Simulation summary

| Formula | Space group | Case | Method | Remark | Result | measured |
|---|---|---|---|---|---|---|
| Tl2Mo9S11 | R-3, #148 | - | r²SCAN | - | N(EF) including spin-orbit coupling 0.39 per eV per atom | - |
| Mn2Pd3Au2 | C2/m, #12 | - | r²SCAN | - | intraband plasma frequency 4.05 eV; vF,rms 5.06 ×10⁵ m/s; resistivity–mean free path product (ρλ) 16.6 ×10⁻¹⁶ Ω m²; ħω_p,min 3.48 eV; ħω_p (max) 4.77 eV; figure of merit ρλ along the optimal transport axis 12.3 ×10⁻¹⁶ Ω m² | - |
| Cu2HgSiSe2S2 | Fmm2, #42 | - | r²SCAN | - | C11 108 GPa; C12 37.1 GPa; C13 61.0 GPa; C22 133 GPa; C23 58.0 GPa; C33 90.3 GPa | - |
| BaIrCu2 | R-3m, #166 | - | r²SCAN | - | optical absorption per unit volume of a small spherical particle in water between 400 and 700 nm 15 μm²/μm³; optical absorption per unit volume of a small spherical particle in water between 700 and 1350 nm 5.0 μm²/μm³ | - |
| Sc3Ag | Immm | - | r²SCAN | - | Sc 3d contribution to N(EF) in states per eV per Sc atom 1.17; Ag 4d contribution to N(EF) in states per eV per Ag atom 0.091 | - |
| HoAgS2 | P41212 | - | HSE | 4f levels left out | calculated electronic band gap 2.62 eV | - |
| In2GeS4 | Pnma | In vacancy, site 4c at 0.12 0.25 0.64, in the growth that favours it most | r2SCAN with HSE06 band edges | - | E_form at the VBM (q = +1) 2.25 eV; E_form at the VBM (q = -1) 2.52 eV; E_form at the VBM (q = -3) 3.54 eV | - |
| MgHg2MnTe4 | P-4m2, #115 | - | WC | not the ground state | average DOS within approximately ±0.2 eV of the Fermi level 0.035 states/eV per atom; electron spin polarization in an energy window around EF 79.17 %; largest single-site spin moment (m_max) 4.088 μ_B | - |
| CdSbP | C2, #5 | under uniaxial strain of +1% in the [100] direction | MACE-MPA-0 (machine-learned potential) | without LO-TO splitting | ω_max(Γ) 351 cm^-1 | - |
| Ca2Ag4InSn3 | P-4m2, #115 | - | r²SCAN | - | intraband plasma frequency 4.97 eV; vF,rms 7.35 ×10⁵ m/s; resistivity–mean free path product (ρλ) 15.1 ×10⁻¹⁶ Ω m²; ħω_p,min 4.08 eV; ħω_p (max) 5.36 eV; figure of merit ρλ along the optimal transport axis 12.9 ×10⁻¹⁶ Ω m² | - |
| C26H36N4O8Zn | P-1, #2 | - | r2SCAN+rVV10 | - | C45 1.9 GPa; C46 -3.2 GPa; C56 -4.2 GPa | - |
| copper(II) tantalate (CuTa2O6) | P-1, #2 | absolute temperature 300 K | r²SCAN | - | median vg (heat carriers, highest-κ direction) 2.2 km/s; median lifetime of heat-carrying phonons along the direction of highest thermal conductivity 14 ps | - |
| Sm4O4Se3 | Amm2, #38 | - | HSE | 4f levels left out | calculated direct band gap 2.16 eV | band gap = 1.9 eV (diffuse reflectance) |
| Pt2CuIn(1 1 1) | P4/mmm, #123 | - | r²SCAN | on (111), nearest to Pt | H2 dissociation barrier starting from the gas-phase molecule at the r2SCAN level 0.09 eV; ETS for H2 dissociation in r2SCAN 0.09 eV; energy of dissociatively adsorbed H2 with adjacent fragments, using the r²SCAN functional -0.82 eV | - |
| Li2ScIO6 | R3, #146 | interstitial hydrogen (H_i) | DD-RSH-CAM | - | E(-1/+1) - E_VBM 4.62 eV; E_CBM - E(-1/+1) 1.90 eV | - |
| TaN(10-10) [P-6m2]/LiZnN(110) stack, lattice match 2 | - | - | r2SCAN+rVV10 with HSE06 band edges | this method failed a lab check: a barrier's change between two metals on one substrate | n-type Schottky barrier height 0.621 eV; p-type Schottky barrier height 1.28 eV | - |
| anti-K2NiF4-type Sr4Sb2O | - | - | r2SCAN with spin–orbit coupling | - | undoped a-axis Seebeck coefficient at 600 K -344 μV K⁻¹; undoped a-axis Seebeck coefficient at 900 K -247 μV K⁻¹; undoped c-axis Seebeck coefficient at 600 K -136 μV K⁻¹; undoped c-axis Seebeck coefficient at 900 K -113 μV K⁻¹ | - |
| magnesium metavanadate (MgV2O6) | C2/m, #12 | under biaxial strain of -1.6% in the (010) plane | HSE | - | calculated electronic band gap 4.32 eV | - |
| GeSi5C6 | P-4m2 | - | r²SCAN | - | volume per atom 10.6 Å³ per atom | - |
| VMnFe4 | F-43m, #216 | - | GGA-PBEsol | doubtful | volume per atom 11.5 Å³ per atom | - |
| K2PuSnS4 | P2/m, #10 | - | r2SCAN+rVV10 | - | Sn 5s-band center vs. VBM (occupied states) -5.12 eV; Sn 5p orbital occupancy per atom 1.6; S 3p orbital occupancy per atom 4.7; S 3p-band center vs. VBM (occupied states) -2.67 eV | - |
| NiZn4 | I4/m, #87 | - | r²SCAN | - | reflectivity for light of wavelength 450 nm 63 %; reflectivity for light of wavelength 550 nm 64 %; reflectivity for light of wavelength 633 nm 64 %; reflectivity for light of wavelength 650 nm 64 % | - |
| BaMoO3 | Cm, #8 | - | r2SCAN+U | - | convex hull distance ΔE_hull 107 meV atom⁻¹; calculated density 6.41 g/cm3 | BaMoO3 (perovskite type, Pm-3m): density = 7.079 g/cm³ (X-ray cell volume) |
| UP2S7 | Fddd, #70 | absolute temperature 600 K | r2SCAN+rVV10 | - | wavenumber below which modes carry 50% of the heat in a polycrystal with 100 nm grains 29 cm^-1; wavenumber below which modes carry 90% of the heat in a polycrystal with 100 nm grains 72 cm^-1 | - |